## Zr6NiBi2 (P-62m), (10-10) surface, ending in Zr over Bi
DFT (r2SCAN) results
outward relaxation of surface Zr atoms relative to the slab center: -0.39 Å

## orthorhombic ordered ScPt2Ga0.5Al0.5 (Amm2)
DFT (r2SCAN) results
G-modulus: 51.7 GPa
Young's modulus E: 140 GPa
Poisson's coefficient ν: 0.35
volumetric mass density: 12.2 g cm⁻³
hydrostatic bulk modulus: 156 GPa
universal elastic anisotropy index: 1.2

## infinite-layer CaCuO2
DFT (r2SCAN) results
phonon free energy at 50 K: 54 meV atom⁻¹
phonon free energy at 100 K: 53 meV atom⁻¹
phonon free energy at 200 K: 43 meV atom⁻¹
phonon free energy at 298 K: 25 meV atom⁻¹
phonon free energy at 600 K: -70 meV atom⁻¹
phonon free energy at 1000 K: -252 meV atom⁻¹

## cubic Mo (Pm-3n)
DFT (r2SCAN) results
remark: metallic, and in good metals electrons carry most of the heat
electronic heat conductivity λ_e at 300 K by the Wiedemann–Franz–Lorenz law: 36 W/m-K
K/μ: 2.58
longitudinal wave speed c_L: 6.36 km s⁻¹
speed of sound (transverse waves): 3.22 km s⁻¹
average sound speed v_avg: 3.60 km s⁻¹
Debye temperature θ_D: 427 K
minimal lattice thermal conductivity (k_min): 1.1 W/m-K
experiment: Mo (Im-3m): longitudinal speed of sound 6250 m/s, or 6.25 km/s (298 K), transverse speed of sound 3.35 km/s (polycrystal, 295 K); Mo (b.c.c., Im-3m): Debye temperature 459 K (0 K)

## NiH3 (R-3c)
DFT (r2SCAN) results
average volume per atom: 6.4 Å^3/atom

## LiGd2IrO6 (P21/c)
DFT (r2SCAN) results
magnitude of the Gd spin magnetic moment with spin-orbit coupling: 6.81 μB
magnitude of the Ir spin magnetic moment with spin-orbit coupling: 0.71 μB
net μ_spin (SOC): 12.15 μB per formula unit

## trigonal CoGeTeO6 (P-31c)
r2SCAN+U results
phonon free energy at 50 K: 77 meV atom⁻¹
phonon free energy at 100 K: 76 meV atom⁻¹
phonon free energy at 200 K: 69 meV atom⁻¹
phonon free energy at 298 K: 56 meV atom⁻¹
phonon free energy at 600 K: -18 meV atom⁻¹
phonon free energy at 1000 K: -171 meV atom⁻¹

## trigonal Y2CN2O2 (P-3m1)
optB86b-vdW results
remark: doubtful: it includes the strain energy of another functional's geometry
formation enthalpy: -2.38 eV/atom

## orthorhombic CrFe2B12 (Pnnm)
DFT (r2SCAN) results
net spin moment: 0.00 Bohr magnetons per atom

## hexagonal Ag3ScF6 (P6322)
DFT (r2SCAN) results
remark: elastically unstable
volumetric mass density: 5.25 g cm⁻³

## monoclinic ordered LaSn0.5Ge0.5 (P21/m)
DFT (r2SCAN) results
C44: 60.1 GPa
C55: 37.9 GPa
C66: 29.1 GPa
C15: -7.5 GPa
C25: 12.1 GPa
C35: 2.9 GPa

## orthorhombic YAl2N3 (Cmc21)
DFT (r2SCAN) results
centroid of the Y-projected phonon DOS: 180 cm-1
centroid of the Al-projected phonon DOS: 430 cm-1
centroid of the N-projected phonon DOS: 553 cm-1

## rhombohedral Ag3Cu2Al2 (R3m), (11-20) face, 5.6 Å thick
DFT (PBEsol) results
E_surf: 1.20 J m⁻²

## damiaoite (PtIn2)
DFT (r2SCAN) results
square root of the per-axis mean-square displacement (MSD) of Pt at 0 K: 0.033 Å
square root of the per-axis mean-square displacement (MSD) of In at 0 K: 0.038 Å

## tetragonal Ca8AuSb5 (I-4)
r2SCAN+rVV10 results
average volume per atom: 29.6 Å^3/atom

## La2AgInSe5 (Pnma)
r2SCAN+rVV10 results
m_h* along b: 1.3 m_e
effective mass of holes in the c direction: 1.8 m_e
hole mass along the a-axis: 2.1 m_e

## monoclinic KGeI2Cl (P21/m)
r2SCAN+rVV10 results
magnitude of the Ge quadrupole coupling constant: 34.0 MHz
highest ν_NQR(Ge): 5.67 MHz
zz component of the I electric-field-gradient tensor in its principal axis system: 30.7 ×10²¹ V/m²
EFG asymmetry parameter η at the I site: 0.53
magnitude of the I quadrupole coupling constant: 510 MHz
highest ν_NQR(I): 146 MHz

## trigonal CaAgScCl6 (P-31c)
r2SCAN+rVV10 results
magnitude of the Cl quadrupole coupling constant: 12.5 MHz
highest ν_NQR(Cl): 7.15 MHz

## F-43m BN(100) on Fm-3m BaO(100)
r2SCAN+rVV10 results
ideal work of separation: 1.68 J m⁻²
shortest interatomic distance across the interface: 1.40 Å
interface dipole Δ: 2.87 eV

## ordered Hf0.5Zr0.5O2 (Pc), La incorporated on the Zr sublattice next to Sr incorporated on the Hf sublattice, ordered alloy
hybrid DFT (HSE06) results
remark: the host may rearrange around La_Zr–Sr_Hf(+2); the host may rearrange around La_Zr–Sr_Hf(+1)
(2+/1+) charge transition level above the VBM: 0.46 eV
(2+/1+) charge transition level below the CBM: 5.12 eV

## monoclinic SrBeGe2O6 (C2/c)
DFT (r2SCAN) results
m_h* (14° from a*): 3.6 m_e
m_h* along b: 6.7 m_e
hole effective mass at 14° from the c axis: 7.7 m_e

## orthorhombic Li2UO4 (Pnma), free holes
r2SCAN + spin-orbit coupling results
thermopower at 600 K for a doping level of 1e+18 cm⁻³: 786 uV/K
thermopower at 600 K for a doping level of 1e+19 cm⁻³: 588 uV/K
thermopower at 600 K for a doping level of 1e+20 cm⁻³: 389 uV/K
thermopower at 600 K for a doping level of 1e+21 cm⁻³: 190 uV/K

## trigonal ordered Mg0.5Zn0.5Se (P3m1)
GLLB-SC results
electron effective mass m*: 0.16 m_e

## monoclinic SrPb2Br5Cl (Cm)
MS1 results
remark: doubtful: it includes the strain energy of another functional's geometry
formation enthalpy: -1.45 eV/atom